Computed values

derived from harmonic phonons (r2SCAN+U, with PBEsol+U's Born charges) gives CoNi3O4 (space group R-3m) a harmonic C_V per unit volume at 298 K from r2SCAN with a Hubbard U correction of 3.63 MJ/(m³·K).

HSE06 gives W2Sb3O12B (space group P1) a calculated energy band gap of 3.41 eV.

LDA gives AlRu2Nb (space group Fm-3m) a near-Fermi-level density of states (DOS, window half-width ≈ 0.2 eV) of 0.092 states/eV per atom.

LDA predicts that an isolated sheet of ordered In0.5Ga0.5S (space group R3m) (3-layer stack) has a cleavage energy of 0.20 J/m².

PBE predicts that L12 scandium trialuminide (under 10 GPa) has an atomic volume of 15.7 A^3/atom.

PBEsol gives NbZrC2 (space group P-3m1) a theoretical density of 6.934 g/cm3, a mean distance to the closest neighbouring atom of 2.299 Å, a unit-cell parameter a of 3.196 Å, a length of lattice vector c of 5.636 Å and a mean Zr-site bond distance (CN = 6) of 2.370 Å.

revPBE predicts that B2NP (space group P3m1) has a conduction-band effective mass of 0.43 m₀.

PBE gives K3LiPd2O6 (space group C2/m) a calculated energy band gap of 1.26 eV.

r2SCAN+rVV10 gives ordered Cs0.5Rb0.5Br (space group Fm-3m) a heat of formation of -2.01 eV/atom.

HSE06 predicts that NaAsS2 (space group P21/c) has a calculated energy band gap of 1.91 eV. Experiment gives it a band gap of 2.23 eV.

r2SCAN gives NaS4I (space group I41/amd) a theoretical density of 2.622 g/cm3, a mean distance to the closest neighbouring atom of 2.359 Å and a unit-cell parameter a of 6.180 Å.

HSE06 gives H2Br3 (space group P-1) a calculated energy band gap of 3.39 eV.

r2SCAN gives Ba2Mg14Cd3 (space group R-3m) an atomic volume of 25.6 A^3/atom.

r2SCAN gives NaGeP (space group R3m) a theoretical density of 3.21 g/cm3 and a formation energy with respect to competing phases of 23 meV atom⁻¹.

r2SCAN predicts that AgNbO3 (silver niobium oxide) (space group Pnma) has an atomic volume of 12.2 A^3/atom. In the lab, AgNbO3 (Pbcm) shows a volume of 12.15 Å³/atom (292 K, diffraction).

LDA gives AlAu2Sc (space group Fm-3m) a near-Fermi-level density of states (DOS, window half-width ≈ 0.2 eV) of 0.439 states/eV per atom and an average electron speed at the Fermi level of 7.024 10⁵ m/s.

PBE predicts that GaAs (gallium(III) arsenide) has an atomic volume of 24.0 A^3/atom. Measurements on it find a volume of 22.59 Å³/atom (diffraction).

LDA predicts that ordered Sn0.125Si0.875 (space group P3m1) (constrained to the GeSi7 lattice) has a near-Fermi-level density of states (DOS, window half-width ≈ 0.2 eV) of 0.107 states/eV per atom.

PBEsol predicts that HfTiH3 (space group R3m) has a heat of formation of -0.49 eV/atom.

PET-OMAD-S (machine-learned potential) predicts that PbPd2La (space group P4/mmm) has a heat of formation of -0.58 eV/atom.

PBEsol gives CuAl5 (space group P2/m) a bulk elastic modulus of 92 GPa.

r2SCAN+rVV10 gives BaPb3Se4 (space group I4/mmm) a theoretical density of 7.24 g/cm3, a formation energy with respect to competing phases of 19 meV atom⁻¹ and an atomisation energy per atom of 3.86 eV/atom.

HSE06 gives Rb2Na3TlSe4 (space group P42/mcm) a calculated energy band gap of 1.80 eV.

r2SCAN predicts that AcEuO3 (space group Pnma) has a theoretical density of 8.48 g/cm3, a formation energy with respect to competing phases of 21 meV atom⁻¹ and an atomisation energy per atom of 6.19 eV/atom.

PBEsol predicts that Ru2Pt (space group P-3m1) has an electrical resistivity at 300 K of 9.4 micro-ohm cm.

HSE06 gives RaLiF3 (space group P63/mmc) a calculated minimum vertical gap between the valence and conduction bands of 9.35 eV and a calculated E_gap with SO coupling of 9.15 eV.

PBEsol gives InGa2N3 (space group P3m1) a lowest zone-centre optic mode frequency (negative when imaginary) of 83.84 cm⁻¹, an average lattice thermal conductivity at 300 K of 70.37 W/(m K), a κ_L perpendicular to c at 300 K of 81.17 W/(m K), a κ_ph ∥ c at 300 K of 48.76 W/(m K) and a mean κ_lat of the monoisotopic crystal at T = 300 K of 76.77 W/(m K).

QSGW with the vertex predicts that orthorhombic calcium dihydride has a quasiparticle band gap from QSGW including vertex corrections of 5.42 eV and a minimum direct band gap from QSGW with vertex corrections of 6.29 eV.

vdW-DF-C09 predicts that CdTi (space group P4/nmm) (+1% isotropic strain within the (001) plane) (remark: doubtful) has a total energy per atom referenced to zero strain of 1.806 meV atom⁻¹.

PBE gives phosphorus incorporated on the tellurium sublattice (PTe) in TeS3 (space group Im-3m) (site fraction 1/8) a substitutional energy of -0.30 eV.

HSE06 predicts that SiCl2 (silicon(II) chloride) (space group Pnma) has a calculated minimum vertical gap between the valence and conduction bands of 2.91 eV.

r2SCAN+rVV10 gives ZnCa2N2 (space group I4/mmm) a theoretical density of 3.65 g/cm3, a formation energy with respect to competing phases of -113 meV atom⁻¹ and an atomisation energy per atom of 4.05 eV/atom.